First-principles data

We ran DFT-r2SCAN on rhombohedral Mo2O6·H2O (space group R3) and found that its electronic contribution to the dielectric constant is 4.15. We ran r2SCAN+rVV10 on rhombohedral LiGeBO4 (space group R-3) and found that its theoretical density is 3.72 g/cc and its cohesive energy of the solid is 5.53 eV atom⁻¹. When half-Heusler PtScSb (space group F-43m) is calculated with DFT-r2SCAN, the magnetic moment is 0.00 μB per atom. When orthorhombic Ni2HfScH6 (space group Amm2) is calculated with PBEsol, fully quasi-harmonic, the fully quasi-harmonic average linear thermal expansivity at 300 K using the PBEsol functional is 9.8 ×10⁻⁶ K⁻¹. When cubic Ga2Au (space group Fm-3m) (+3% isotropic strain within the (001) plane) is calculated with DFT-PBEsol, the electron-phonon resistivity at 300 K is 9.9 micro-ohm cm. Measurements on unstrained Ga2Au (Fm-3m) find a resistivity of 12.9 μΩ cm (293 K, quoted from Jan and Pearson). We ran DFT-PBEsol on ScY2GaN4 (space group R-3m) and found that its lowest ω_opt(Γ) (< 0 if imaginary) is 79.04 cm-1, its relative permittivity ε_r (electronic contribution, averaged over directions) is 10.39 and its isotropically averaged refractive index n(λ → ∞) is 3.223. We ran DFT-r2SCAN on trigonal GaY3I3 (space group P-31m) and found that its theoretical density is 4.77 g/cc, its energy above the convex hull of competing phases is 55 meV per atom, its cohesive energy of the solid is 3.88 eV atom⁻¹ and its DOS at the Fermi level is 0.15 per eV per atom. We ran DFT-PBEsol on hexagonal Cd3Sm (space group P6_3/mmc) and found that its volume is 23.4 Å³/atom.